DFT results

stannite Cu<sub>2</sub>ZnGeTe<sub>4</sub>
functional: DFT (r2SCAN)
unit-cell parameter a: 6.034 Å
lattice parameter c: 11.96 Å
observed: a = 5.999 Å (reported as stannite, Cu/Zn disorder likely, X-ray diffraction)

Hf<sub>2</sub>NbSnS<sub>8</sub> [P2/m], -1% uniaxial strain along [001]
functional: r2SCAN+D3(BJ)
unit-cell parameter a: 5.879 Å
unit-cell parameter b: 3.567 Å
lattice parameter c: 12.40 Å
ρ<sub>calc</sub>: 5.269 g/cm³
average nearest-neighbour interatomic distance: 2.507 Å
minimum first-shell distance around Nb: 2.472 Å

HfTa<sub>2</sub>MoC<sub>4</sub> [I-4m2], tantalum-site tin (Sn<sub>Ta</sub>) (site 1 of 2), 6.25% Sn
functional: DFT (r2SCAN)
unit-cell parameter a: 4.497 Å
lattice parameter c: 8.955 Å
average nearest-neighbor distance at the 6-coordinate dopant site: 2.278 Å
ΔV<sub>atom</sub>/V<sub>atom</sub>: 0.877 %

MnFe<sub>8</sub>Pt [Cmmm]
functional: DFT (PBEsol)
unit-cell parameter a: 4.052 Å
unit-cell parameter b: 20.04 Å
lattice parameter c: 2.859 Å
ρ<sub>calc</sub>: 9.966 g/cm³
average nearest-neighbour interatomic distance: 2.414 Å

Pb<sub>4</sub>SnSe<sub>5</sub> [R-3m], at 3 GPa
functional: hybrid DFT (HSE06)
unit-cell parameter a: 4.261 Å
lattice parameter c: 52.28 Å
ρ<sub>calc</sub>: 8.135 g/cm³
average nearest-neighbour interatomic distance: 3.007 Å
minimum first-shell distance around Sn: 2.967 Å
longest Sn–X distance (X = first-shell neighbor): 2.967 Å

C [Fd-3m]
functional: vdW-DF3-opt2
unit-cell parameter a: 3.563 Å
observed: a = 3.567 Å (diamond, 298 K, natural specimen, X-ray diffraction)

BaPd<sub>2</sub>Sn<sub>2</sub> [C2/m], +0.8% uniaxial strain along [100]
functional: DFT (r2SCAN)
unit-cell parameter a: 11.69 Å
unit-cell parameter b: 4.734 Å
lattice parameter c: 4.930 Å
ρ<sub>calc</sub>: 7.675 g/cm³
average nearest-neighbour interatomic distance: 2.815 Å
minimum first-shell distance around Pd: 2.678 Å

Cr<sub>3</sub>NbHf<sub>2</sub>N<sub>6</sub> [P3m1], at 7.5 GPa
functional: DFT (PBEsol)
unit-cell parameter a: 3.052 Å
lattice parameter c: 14.21 Å
ρ<sub>calc</sub>: 9.995 g/cm³
average nearest-neighbour interatomic distance: 2.097 Å
minimum first-shell distance around Nb: 2.183 Å
longest Nb–X distance (X = first-shell neighbor): 2.189 Å

Pd<sub>3</sub>NiSi<sub>4</sub> [Pm], silicon-site zinc (Zn<sub>Si</sub>) (site 2 of 4), 1 in 16
functional: DFT (r2SCAN)
unit-cell parameter a: 5.500 Å
unit-cell parameter b: 3.385 Å
lattice parameter c: 6.051 Å
average nearest-neighbor distance at the 8-coordinate dopant site: 2.608 Å
ΔV<sub>atom</sub>/V<sub>atom</sub>: 0.066 %

In2Ga3As2Sb3 [R3m], -1% biaxial strain in the (10-10) plane
functional: DFT (r2SCAN)
unit-cell parameter a: 4.345 Å
lattice parameter c: 52.67 Å
ρ<sub>calc</sub>: 5.567 g/cm³
average nearest-neighbour interatomic distance: 2.588 Å
minimum first-shell distance around Sb: 2.627 Å
longest Sb–X distance (X = first-shell neighbor): 2.814 Å

Pd<sub>3</sub>Nb<sub>6</sub>S<sub>17</sub>Br [Cm]
functional: r2SCAN+D3(BJ)
unit-cell parameter a: 11.97 Å
unit-cell parameter b: 9.876 Å
lattice parameter c: 10.07 Å

CdI2-type SiS<sub>2</sub>, at 4.5 GPa
functional: r2SCAN+D3(BJ)
unit-cell parameter a: 3.234 Å
lattice parameter c: 5.457 Å
ρ<sub>calc</sub>: 3.099 g/cm³
average nearest-neighbour interatomic distance: 2.279 Å
minimum first-shell distance around Si: 2.279 Å
longest Si–X distance (X = first-shell neighbor): 2.279 Å
observed: SiS2 (orthorhombic, Ibam) at ambient pressure: density = 2.04 g/cm³

CuAg<sub>3</sub>Si<sub>2</sub>Se<sub>6</sub> [P1]
functional: hybrid DFT (HSE06)
unit-cell parameter a: 6.606 Å
unit-cell parameter b: 7.047 Å
lattice parameter c: 7.067 Å
ρ<sub>calc</sub>: 5.292 g/cm³
average nearest-neighbour interatomic distance: 2.367 Å
minimum first-shell distance around Se: 2.222 Å

Ti3TaAl2C2 [P3m1]
functional: DFT (r2SCAN)
unit-cell parameter a: 3.055 Å
lattice parameter c: 13.80 Å
ρ<sub>calc</sub>: 5.991 g/cm³
average nearest-neighbour interatomic distance: 2.306 Å
minimum first-shell distance around Ti: 2.102 Å
longest Ti–X distance (X = first-shell neighbor): 2.113 Å

Ti<sub>4</sub>Co<sub>7</sub>Ge<sub>6</sub> [Im-3m], cobalt-site gold (Au<sub>Co</sub>) (4-fold site), 1 in 14
functional: DFT (r2SCAN)
unit-cell parameter a: 7.649 Å
average nearest-neighbor distance at the 4-coordinate dopant site: 2.517 Å
ΔV<sub>atom</sub>/V<sub>atom</sub>: 2.304 %

Pb<sub>5</sub>S<sub>2</sub>I<sub>6</sub> [C2/m]
functional: revTPSS
unit-cell parameter a: 14.573 Å
unit-cell parameter b: 4.469 Å
lattice parameter c: 14.764 Å
β: 98.33 degrees
observed: a = 14.338, b = 4.437, c = 14.552 Å (single crystal, single-crystal X-ray diffraction, on the paper's own axes)